DFT results

Compound	Symmetry	Method	Result	experiment
orthorhombic K₂NiP₂	Cmcm	r2SCAN meta-GGA	shear modulus μ 15.8 GPa; modulus of elasticity 39.6 GPa; Poisson's ratio 0.26; crystal density 2.71 g/cm^3; modulus of hydrostatic compression 26.8 GPa; AU 1.1	-
orthorhombic OTi₂Zr	Cmmm	r2SCAN meta-GGA	shear modulus μ 97 GPa; modulus of elasticity 241 GPa	-
rhombohedral CaCu₃Mn₃O₁₂Ru	R-3	r2SCAN+U	shear modulus μ 104 GPa; modulus of elasticity 267 GPa; Poisson's ratio 0.28; crystal density 5.90 g/cm^3; modulus of hydrostatic compression 202 GPa; AU 0.02	-
rhombohedral NaO₃Ta	R3c	r2SCAN meta-GGA	shear modulus μ 79 GPa; modulus of elasticity 200 GPa	-
cubic CdO₄Zn₃	P-43m	r2SCAN+rVV10	shear modulus μ 29 GPa; modulus of elasticity 82 GPa	-
NbMn2C2	R-3m	r2SCAN meta-GGA	shear modulus μ 123 GPa; modulus of elasticity 306 GPa	-
tetragonal Al₄Co₅Ge	P4/mmm	r2SCAN meta-GGA	shear modulus μ 110 GPa; modulus of elasticity 274 GPa; Poisson's ratio 0.25; crystal density 6.86 g/cm^3; modulus of hydrostatic compression 183 GPa; AU 0.29	-
monoclinic Cs₄O₄Sn	P2₁/c	r2SCAN meta-GGA	shear modulus μ 9 GPa; modulus of elasticity 25 GPa	-
monoclinic AlFe₃Li₄Mn₈O₁₆	Pm	r2SCAN+U	shear modulus μ 34 GPa; modulus of elasticity 90 GPa	-
rhombohedral LaPSeSr	R3m	r2SCAN+rVV10	shear modulus μ 37.4 GPa; modulus of elasticity 92.5 GPa; Poisson's ratio 0.24; crystal density 4.78 g/cm^3; modulus of hydrostatic compression 58.6 GPa; AU 0.51	-
tetragonal BeH₄O₄P₂	P4₁2₁2	r2SCAN+rVV10	shear modulus μ 9.7 GPa; modulus of elasticity 25.7 GPa; Poisson's ratio 0.32; crystal density 1.94 g/cm^3; modulus of hydrostatic compression 22.4 GPa; AU 0.81	-
Zr7Ni3	P63mc	r2SCAN meta-GGA	shear modulus μ 31 GPa; modulus of elasticity 85 GPa	-
orthorhombic CuO	Pbcm	r2SCAN+U	shear modulus μ 52 GPa; modulus of elasticity 136 GPa	CuO (C2/c): shear modulus = 47 GPa (polycrystal, measured elastic data extrapolated to full density), Young's modulus = 125 GPa (polycrystal, measured elastic data extrapolated to full density)
cubic SrTiO3	Pm-3m	r2SCAN meta-GGA	shear modulus μ 122 GPa; modulus of elasticity 302 GPa	shear modulus = 116.8 GPa, Young's modulus = 285 GPa
C₃GaTi₄ MAX phase	-	r2SCAN meta-GGA	shear modulus μ 149 GPa; modulus of elasticity 353 GPa	-
monoclinic Ba₅Bi₂O₁₀	Cc	r2SCAN meta-GGA	shear modulus μ 27.5 GPa; modulus of elasticity 71.3 GPa; Poisson's ratio 0.30; crystal density 6.69 g/cm^3; modulus of hydrostatic compression 55.3 GPa; AU 0.58	-